DFT results

formula & space group & system & theory & volume per atom [Å^3/atom] & measured \\
\hline
InHf$_{4}$GeN$_{2}$ & P$\bar{6}$m2, #187 & - & r2SCAN & 15.9 & - \\
BiOF & R$\bar{3}$m, #166 & pressure: 3 GPa & PET-MAD-S 1.6 (machine-learned potential) & 14.9 & BiOF (P4/nmm) at ambient pressure: volume 14.57 Å³/atom (diffraction) \\
GaInMgO$_{4}$ & R3m, #160 & - & r2SCAN & 11.6 & - \\
TlRbCs$_{2}$F$_{4}$ & P2/m, #10 & - & r2SCAN & 24.4 & - \\
SnCdGeAsP & P1, #1 & - & r2SCAN & 24.1 & - \\
Rh$_{8}$W$_{3}$V & C2/m, #12 & - & r2SCAN & 14.2 & - \\
Hf$_{0.233}$Zn$_{0.767}$Rh & Pm$\bar{3}$m, #221 & substitutionally disordered alloy & r2SCAN & 14.1 & - \\
Pb2AuCuS2F2 & P-4m2 & - & r2SCAN & 18.0 & - \\
CdInYLa & F$\bar{4}$3m, #216 & - & MS2 & 27.9 & - \\
ScYBaO$_{4}$ & Pnma, #62 & - & r2SCAN & 14.6 & - \\
Ga$_{4}$As$_{3}$Bi & Amm2, #38 & ordered, space group Pm & PBEsol & 25.1 & - \\
Au$_{4}$PdSc & C2/m, #12 & - & r2SCAN & 17.2 & - \\